| compound | symmetry | case | theory | result | measured |
|---|---|---|---|---|---|
| FeO6PuSr2 | P21/c | - | r2SCAN+U | magnitude of the spin contribution to the iron magnetic moment in the presence of SOC 3.98 μB; magnitude of the spin contribution to the plutonium magnetic moment in the presence of SOC 2.72 μB; total spin mag. moment incl. SO coupling 7.83 μB per formula unit | - |
| AgCoGaLa2 | P4/mmm | - | DFT (r2SCAN) | ΔEf -0.26 eV atom⁻¹ | - |
| Zn2Sn2As3P | P2221 | - | r2SCAN+rVV10 | ΔEf -0.25 eV atom⁻¹ | - |
| Cu3O6V | Cmc21 | - | r2SCAN+U | largest site-resolved magnetic moment 0.70 μB; volume magnetization μ0M 0.00 T; ferromagnetic stabilization energy relative to the lowest competing magnetic order -1 meV per magnetic atom | - |
| Cs2F5Mn | P4/mmm | - | r2SCAN+U | bulk elastic modulus 23 GPa | - |
| Cl5CoCuTl | P1 | - | r2SCAN+U+rVV10 shifted to the HSE06 gap | theoretical absorption onset relative to the band gap 0.06 eV; 589 nm absorption coefficient due to k-conserving transitions 4.2 per μm; ideal PCE at 0.5 μm absorber thickness (direct transitions only) 21.7 % | - |
| orthorhombic BaO3Si | - | N incorporated on the O sublattice (N(O)) | the study of a defect (r2SCAN, against HSE06's band edges) | defect formation energy E_f (EF at midgap, most favorable chemical potentials) 1.53 eV | - |
| Ag3Sn | Pm-3m | - | PET-OMAD-S (machine-learned potential) | average volume per atom 18.2 Å³/atom | Ag3Sn (Pmmn): volume = 18.49 Å³/atom (diffraction) |
| CrGeLiO4 | Imma | - | r2SCAN+U | electron effective mass 0.61 m_e | - |
| Hf2Ir2Co2InSi | P-4m2 | - | PET-OMat-S (machine-learned potential) | lowest optical-branch frequency at the BZ center (negative for an imaginary mode) 56.30 1/cm | - |
| cubic Al3Ti | - | - | DFT (r2SCAN) | CIELAB lightness L* 75; CIELAB a* -4; yellowness (b*) 2; C* (CIELAB color) 5 | - |
| Ga12O19Sr | P63/mmc | - | DFT (r2SCAN) | modulus of elasticity in shear 85 GPa; E 224 GPa | - |